Calculated properties

At the r²SCAN level, monoclinic Cs2Te5 [C2/m] shows a min. optical phonon freq. at Γ (imag. as negative) of 32.44 cm-1, a C_p(300 K) of 179.20 J/(mol K) and a S(298.15 K) of 383.53 J/(mol K). At the GGA-PBEsol level, TaZrN [P4/nmm] shows a min. optical phonon freq. at Γ (imag. as negative) of 96.21 cm-1, an average linear thermal expansion coefficient at 300 K of 8.193 ppm/K, a mean Gruneisen parameter ⟨γ⟩ (300 K) of 2.019, a C_p(300 K) of 65.73 J/(mol K) and a S(298.15 K) of 87.96 J/(mol K). At the r²SCAN level, orthorhombic ordered Ge0.2Si0.8C [Imm2] shows a min. optical phonon freq. at Γ (imag. as negative) of 199.3 cm-1, an average linear thermal expansion coefficient at 300 K of 2.452 ppm/K, a mean Gruneisen parameter ⟨γ⟩ (300 K) of 0.741, a C_p(300 K) of 27.92 J/(mol K) and a S(298.15 K) of 18.932 J/(mol K). According to r²SCAN, Ti2Al [P63/mmc] has a min. optical phonon freq. at Γ (imag. as negative) of 131.0 cm-1, an average linear thermal expansion coefficient at 300 K of 8.195 ppm/K, a mean Gruneisen parameter ⟨γ⟩ (300 K) of 1.298, a C_p(300 K) of 69.54 J/(mol K) and a S(298.15 K) of 77.49 J/(mol K). Measurements on NiP2 (C2/c) find a standard entropy of 73.3 J/(mol K) (298 K). Measurements on NiP2 (cubic pyrite type, Pa-3) find a heat capacity of 66.96 J/(mol K) (ceramic, 303.64 K, calorimetry with 4He cooling). According to r²SCAN, orthorhombic NiP2 [Pnnm] has a min. optical phonon freq. at Γ (imag. as negative) of 174.4 cm-1, an average linear thermal expansion coefficient at 300 K of 7.297 ppm/K, a mean Gruneisen parameter ⟨γ⟩ (300 K) of 1.317, a C_p(300 K) of 63.00 J/(mol K) and a S(298.15 K) of 57.45 J/(mol K). At the GGA-PBEsol level, OsSbS [P21/c] shows a min. optical phonon freq. at Γ (imag. as negative) of 105.9 cm-1, an average linear thermal expansion coefficient at 300 K of 5.713 ppm/K, a mean Gruneisen parameter ⟨γ⟩ (300 K) of 1.417, a C_p(300 K) of 67.41 J/(mol K) and a S(298.15 K) of 80.55 J/(mol K). At the r²SCAN level, TiFeCoIn [F-43m] shows a min. optical phonon freq. at Γ (imag. as negative) of 232.0 cm-1, an average linear thermal expansion coefficient at 300 K of 8.325 ppm/K, a mean Gruneisen parameter ⟨γ⟩ (300 K) of 1.663, a C_p(300 K) of 92.84 J/(mol K) and a S(298.15 K) of 107.80 J/(mol K). At the GGA-PBEsol level, hexagonal NbNaS2 [P63/mmc] shows a min. optical phonon freq. at Γ (imag. as negative) of 52.88 cm-1, an average linear thermal expansion coefficient at 300 K of 11.20 ppm/K, an α_⊥c(300 K) of 8.172 ppm/K, a c-axis coefficient of thermal expansion (CTE) at 300 K of 17.27 ppm/K, a mean Gruneisen parameter ⟨γ⟩ (300 K) of 1.331 and a C_p(300 K) of 88.84 J/(mol K). According to PET-OMAD-S (machine-learned potential), hexagonal NbNaSe2 [P63/mmc] has a min. optical phonon freq. at Γ (imag. as negative) of 39.18 cm-1, an average linear thermal expansion coefficient at 300 K of 13.09 ppm/K, an α_⊥c(300 K) of 7.348 ppm/K, a c-axis coefficient of thermal expansion (CTE) at 300 K of 24.57 ppm/K, a mean Gruneisen parameter ⟨γ⟩ (300 K) of 1.293 and a C_p(300 K) of 94.88 J/(mol K). At the PET-OMAD-S (machine-learned potential) level, trigonal Ga2BAs3 [P3m1] shows a min. optical phonon freq. at Γ (imag. as negative) of 54.06 cm-1, an average linear thermal expansion coefficient at 300 K of 6.335 ppm/K, an α_⊥c(300 K) of 6.362 ppm/K, a c-axis coefficient of thermal expansion (CTE) at 300 K of 6.281 ppm/K, a mean Gruneisen parameter ⟨γ⟩ (300 K) of 0.810 and a C_p(300 K) of 132.66 J/(mol K). At the r²SCAN level, cubic SnGaCo [F-43m] shows a min. optical phonon freq. at Γ (imag. as negative) of 153.4 cm-1, an average linear thermal expansion coefficient at 300 K of 12.92 ppm/K, a mean Gruneisen parameter ⟨γ⟩ (300 K) of 1.958, a C_p(300 K) of 74.40 J/(mol K) and a S(298.15 K) of 108.60 J/(mol K). According to GGA-PBEsol, tetragonal LaSF [P4/nmm] has a min. optical phonon freq. at Γ (imag. as negative) of 90.05 cm-1, an average linear thermal expansion coefficient at 300 K of 12.84 ppm/K, an α_⊥c(300 K) of 12.89 ppm/K, a c-axis coefficient of thermal expansion (CTE) at 300 K of 12.72 ppm/K, a mean Gruneisen parameter ⟨γ⟩ (300 K) of 1.893 and a C_p(300 K) of 70.35 J/(mol K).